First-principles data

- Ba4RhAuZn2 (P-6m2): PBEsol + spin-orbit coupling plasma energy 1.8 eV, root mean square Fermi speed 0.34 ×10⁶ m/s, states of both spins at Fermi level 0.37 per eV per atom, electron phonon coupling lambda 0.17, transport electron phonon coupling 0.18, phonon energy below which half of the transport coupling lies 8.1 meV
- SrCuSn2 (Cmcm): DFT-r2SCAN plasma energy 4.7 eV, root mean square Fermi speed 0.80 ×10⁶ m/s, states of both spins at Fermi level 0.34 per eV per atom, electron phonon coupling lambda 0.46, transport electron phonon coupling 0.48, phonon energy below which half of the transport coupling lies 8.6 meV
- Al5Ge (Cmmm): DFT-r2SCAN plasma energy 10.9 eV, root mean square Fermi speed 1.41 ×10⁶ m/s, coupling weighted logarithmic mean phonon energy 16 meV, coupling weighted root mean square phonon energy 22 meV, lambda times mean square phonon energy 340 meV², phonon energy below which half of lambda lies 16 meV
- CaPd2P2 (I4/mmm): DFT-r2SCAN plasma energy 5.1 eV, root mean square Fermi speed 0.69 ×10⁶ m/s, states of both spins at Fermi level 0.35 per eV per atom, electron phonon coupling lambda 0.47, transport electron phonon coupling 0.48, phonon energy below which half of the transport coupling lies 12 meV; vs experimental value: electron–phonon coupling constant 0.46 (single crystal, by McMillan's formula)
- Sc4SeS3 (Cmmm): DFT-r2SCAN plasma energy (a) 3.3 eV, plasma energy (b) 3.9 eV, plasma energy (c) 4.7 eV